First-principles data

When La4RhAg3 (space group Pmm2) (-0.75% biaxial strain in the (100) plane) is calculated with r²SCAN, the lattice constant a is 4.117 Å, the lattice constant b is 4.859 Å, the lattice constant c is 10.98 Å, the density is 7.423 g/cm³, the mean distance to the nearest neighbour is 2.941 Å and the shortest distance from La to its first shell of neighbours is 2.596 Å.
When Sc4AuCu2Ga (space group R-3m) is calculated with r²SCAN, the lattice constant a is 4.670 Å and the lattice constant c is 22.93 Å.
When Sn3Se4Te2 (space group P3m1) is calculated with r2SCAN+D3(BJ), the lattice constant a is 3.918 Å, the lattice constant c is 19.17 Å, the density is 6.042 g/cm³, the mean distance to the nearest neighbour is 2.778 Å, the shortest distance from Sn to its first shell of neighbours is 2.737 Å and the longest distance from Sn to its first shell of neighbours is 2.900 Å.
We ran HSE06 on KCN (space group R3m) and found that its lattice constant a is 5.438 Å, its lattice constant c is 7.053 Å, its density is 1.796 g/cm³, its mean distance to the nearest neighbour is 1.729 Å, its shortest distance from K to its first shell of neighbours is 2.846 Å and its longest distance from K to its first shell of neighbours is 3.213 Å. As measured, KCN (cubic, Fm-3m) has a density of 1.52 g/cm³.
When RbPb2Cl5 (space group P21/c) is calculated with optB88-vdW, the lattice constant a is 9.013 Å, the lattice constant b is 7.999 Å, the lattice constant c is 12.559 Å and the cell angle β is 90.20 degrees.
When rock-salt TiC is calculated with RPBE, the lattice constant a is 4.359 Å. In the lab, it shows a = 4.327 Å (NaCl type, 298 K).
When Ca2Al2O5 (space group Ima2) (at 2 GPa) is calculated with HSE06, the lattice constant a is 14.32 Å, the lattice constant b is 5.392 Å, the lattice constant c is 5.211 Å, the density is 3.533 g/cm³, the mean distance to the nearest neighbour is 1.916 Å and the shortest distance from O to its first shell of neighbours is 1.742 Å. Experimentally, Ca2Al2O5 (Ima2) has a = 14.469 Å (powder, Rietveld refinement, on the paper's own axes). Experimentally, Ca2Al2O5 (Ima2) at ambient pressure has a density of 3.481 g/cm³ (X-ray density).
When MoPt3 (space group Pmmn) is calculated with r²SCAN, the lattice constant a is 4.568 Å, the lattice constant b is 5.481 Å, the lattice constant c is 4.855 Å, the density is 18.61 g/cm³, the mean distance to the nearest neighbour is 2.730 Å and the shortest distance from Pt to its first shell of neighbours is 2.728 Å.
We ran r²SCAN on Ge3Se4O2 (space group P1) (-1.2% biaxial strain in the (010) plane) and found that its lattice constant a is 5.876 Å, its lattice constant b is 6.064 Å, its lattice constant c is 6.675 Å, its density is 4.554 g/cm³, its mean distance to the nearest neighbour is 2.037 Å and its shortest distance from Ge to its first shell of neighbours is 1.768 Å.
When a sulfur atom occupying an oxygen lattice site (site 2 of 2) in NaHgPO4 (space group Cmcm) (1 in 16) is calculated with r²SCAN, the lattice constant a is 5.998 Å, the lattice constant b is 9.369 Å, the lattice constant c is 6.647 Å, the mean distance from the doped site to its nearest neighbour is 2.057 Å and the change in volume per atom is 4.826 %.
We ran PBE+U on BaCr2As2O8 (space group P1) and found that its lattice constant a is 5.396 Å, its lattice constant b is 5.436 Å and its lattice constant c is 8.481 Å.
When Zr substituting for Mn in MnGaGe (space group P4/nmm) (25% Zr) is calculated with r²SCAN, the lattice constant a is 4.102 Å, the lattice constant c is 6.150 Å, the mean distance from the doped site to its 12 nearest neighbours is 2.822 Å and the change in volume per atom is 8.907 %.